Simulation summary

VMn6Ge (vanadium manganese germanide) (space group P4/mmm)
functional: r2SCAN
electrons per atom (filled shells, Ge 4p): 3.7
band centre from the Fermi level (filled shells, Ge 4p): -3.90 eV

intermetallic La6Mg5Bi (space group Cmmm)
functional: r2SCAN
states at the Fermi level: 0.77 per eV per atom

TmCuO2 (thulium copper oxide) (space group P2/c)
functional: HSE06
remark: 4f levels left out
calculated band gap: 2.90 eV

Ta2PtC (tantalum platinum carbide) (space group R-3m)
functional: r2SCAN
nearest neighbours (Ta–C): 2.17 Å
nearest neighbours (Ta–Pt): 2.84 Å

La2MnPt3As4 (lanthanum manganese platinum arsenide) (space group P-4m2), NSP calculation
functional: LDA
density of states within about 0.4 eV of the Fermi level: 0.706 states/eV per atom

intermetallic Sc5Rh3 (space group Cmmm)
functional: r2SCAN
interband ε2 (3 eV): 14
interband ε2 (5 eV): 9.9

intermetallic MnFe2 (space group Fd-3m), (100) slab
functional: r2SCAN
surface energy: 2.33 J/m2

PaPuO6 (protactinium plutonium oxide) (space group I4/m)
functional: r2SCAN
formation energy: -2.90 eV/atom

B11 AgTi (space group P4/nmm)
functional: revTPSS
density of states within about 0.2 eV of the Fermi level: 0.463 states/eV per atom

AgGeRhS4 (space group Imma)
functional: r2SCAN shifted to the HSE06 gap
refractive index at 589 nm (along a): 3.98
refractive index at 589 nm (along b): 4.12
refractive index at 589 nm (along c): 3.92

VNb6Au (space group Amm2)
functional: r2SCAN
density: 9.657 g/cm³
mean distance to the nearest neighbour: 2.779 Å
lattice constant a: 3.331 Å
lattice constant b: 9.165 Å
lattice constant c: 9.071 Å
mean distance from the V site to its 14 nearest neighbours: 2.985 Å

shcherbinaite (O5V2), for T = 600 K
functional: r2SCAN+rVV10
frequency below which heat is carried (50%): 100 cm-1
frequency below which heat is carried (90%): 625 cm-1

YZn2Al2 (space group I4/mmm)
functional: r2SCAN
shear modulus: 56.9 GPa
Young's modulus: 141 GPa
Poisson ratio: 0.24
density: 5.01 g/cm³
hydrostatic bulk modulus: 89.3 GPa
universal anisotropy index: 0.30

Na2O4PTl (space group I-42m)
functional: MS1
formation energy: -2.03 eV/atom

LaScZr2P4 (lanthanum scandium zirconium phosphide) (space group P2/m), (1+1) SL
functional: PET-OMat-S (machine-learned potential)
formation energy: -1.42 eV/atom

CaO6RhTe (space group P312)
functional: r2SCAN
vibrational free energy (50 K): 71 meV/atom
vibrational free energy (100 K): 70 meV/atom
vibrational free energy (200 K): 62 meV/atom
vibrational free energy (298 K): 48 meV/atom
vibrational free energy (600 K): -32 meV/atom
vibrational free energy (1000 K): -193 meV/atom

zinc-blende AlAs (space group F-43m), -1.5% biaxial strain in the (001) plane
functional: PET-OMat-S (machine-learned potential)
mean lattice thermal conductivity at 300 K: 73.23 W/(m K)
lattice thermal conductivity across the c axis at 300 K: 71.47 W/(m K)
lattice thermal conductivity along the c axis at 300 K: 76.75 W/(m K)
mean lattice thermal conductivity at 300 K with a single isotope of each element: 73.23 W/(m K)
experiment: unstrained AlAs (F-43m): thermal conductivity = 91 W/(m K), thermal conductivity = 91 W/(m K) (300 K, handbook value)

AsBr2ISr3 (space group P4/mmm)
functional: PBEsol
remark: doubtful
mean electronic relative permittivity: 5.253
long-wavelength refractive index (mean over directions): 2.292

BrCdClFK (space group Cm)
functional: AM05
electron effective mass: 0.44 m_e

ScAl3N4 (010) [wurtzite (11-20)]/Al5C3N (0001) heterostructure
functional: r2SCAN+rVV10 with HSE06 band edges
valence offset (film less substrate): -1.11 eV
conduction offset (film less substrate): 1.62 eV

In12Ga6Ge (indium gallium germanide) (space group R-3)
functional: r2SCAN
nearest neighbours (Ga–Ge): 2.72 Å
nearest neighbours (In–Ga): 2.82 Å

BaGdNiFeO5 (space group P4mm)
functional: r2SCAN+U
nearest neighbours (Fe–O): 1.86 Å
nearest neighbours (Ni–O): 2.00 Å
nearest neighbours (Gd–O): 2.40 Å
nearest neighbours (Ba–O): 2.79 Å

KSSb (space group P2_1/m)
functional: rSCAN
remark: doubtful: it includes the strain energy of another functional's geometry
formation energy: -0.79 eV/atom

Cl4F2GeTl2 (space group C2/m)
functional: r2SCAN+rVV10 shifted to the HSE06 gap
refractive index at long wavelengths: 1.94
electronic permittivity: 3.77
refractive index at 589 nm: 1.99
birefringence at long wavelengths: 0.119
birefringence at 589 nm: 0.133
Abbe number: 29

Ni2GaS3 (nickel gallium sulfide) (space group Cc)
functional: r2SCAN
calculated band gap: 0.00 eV

HfO2 (hafnium oxide) (space group P4_2/nmc), (100) slab, slab thickness = 8.9 Å
functional: r2SCAN
surface electron affinity: 1.56 eV
experiment: HfO2 (phase not stated): surface electron affinity = 2.5 eV

V4Mn5Ru (space group P4/mmm)
functional: r2SCAN
elastic constant (C11): 191 GPa
elastic constant (C12): 61.4 GPa
elastic constant (C13): 69.3 GPa
elastic constant (C33): 211 GPa
elastic constant (C44): 82.4 GPa
elastic constant (C66): 88.3 GPa

SrTiO3 (space group P4mm)
functional: r2SCAN
quadrupole coupling size (Ti): 1.67 MHz
highest NQR line (Ti): 0.358 MHz

Na3AgO2 (sodium silver oxide) (space group Ibam), Na_i, at the allowed chemical potentials that minimize its formation energy
functional: r2SCAN with HSE06 band edges
formation energy with Fermi level in mid gap: 2.00 eV

CrCo2Ge (chromium cobalt germanide) (space group P4/mmm), under an applied pressure of 6 GPa
functional: PBEsol+SOC
magnetic moment: 1.00 μB/atom

intermetallic Sc3NiIr2Sn3 (space group P-62m), 119Sn Mössbauer spectrum
functional: r2SCAN
isomer shift against CaSnO3 or SnO2 (Sn): 1.61 mm/s
quadrupole splitting (Sn): -1.02 mm/s
field gradient Vzz (Sn): 11.5 ×10²¹ V/m²
field gradient's asymmetry (Sn): 0.69

intermetallic MnFeGa2 (space group P4/mmm), (111) slab
functional: RPBE
adsorption energy of C by RPBE: 2.86 eV